[r2SCAN] orthorhombic lithium metathiogermanate (Li2GeS3) [Cmc2_1, #36]: V/N = 21.1 A^3/atom
[r²SCAN+U+rVV10] monoclinic TiO(SO3) [P2_1/c, #14]: V/N = 12.7 A^3/atom
[r2SCAN] trigonal Tl3CaCu2F9 [P-3m1, #164]: V/N = 14.8 A^3/atom
[r2SCAN] orthorhombic KAmPO4 [Pnma, #62]: V/N = 14.2 A^3/atom
[PBEsol] As2Te3 [R-3c]: V/N = 29.2 A^3/atom; vs experiment: As2Te3 (C2/m): volume 28.45 Å³/atom (diffraction)
[HISS] BaAgBiSe3 [P21/m]: V/N = 29.1 A^3/atom
[r²SCAN+D4] CdCl2-type NiCl2 [R-3m]: V/N = 19.9 A^3/atom; vs experiment: volume 20.31 Å³/atom (diffraction)
[r2SCAN] tetragonal cesium tin(IV) chloride (Cs2SnCl6) [I4/mmm, #139], starting from the P21/c structure: V/N = 31.8 A^3/atom; vs experiment: Cs2SnCl6 (Fm-3m): volume 30.78 Å³/atom (diffraction)
[PET-OMAD-S (machine-learned potential)] iridium (Ir), -3% (110) biaxial strain: V/N = 13.5 A^3/atom; vs experiment: unstrained Ir (Fm-3m): volume 14.15 Å³/atom (diffraction)
[r2SCAN] tetragonal Zn4SiN4 [P4_2/nmc, #137]: V/N = 10.2 A^3/atom
[r2SCAN] cubic Ca3Tl [Fm-3m, #225]: V/N = 32.6 A^3/atom
[r²SCAN+U] triclinic Co3(P2O7)2 [P-1, #2]: V/N = 12.5 A^3/atom
[r²SCAN+rVV10] trigonal KYMgGe2Se6 [P312, #149]: V/N = 30.4 A^3/atom
[r2SCAN] pyrite-type rhodium diselenide: V/N = 18.4 A^3/atom; vs experiment: volume 17.84 Å³/atom (diffraction)
[r²SCAN+U] BaWF7 [P21/c]: V/N = 15.4 A^3/atom
[r2SCAN] Sc2FeRuIn2 [Amm2]: V/N = 17.7 A^3/atom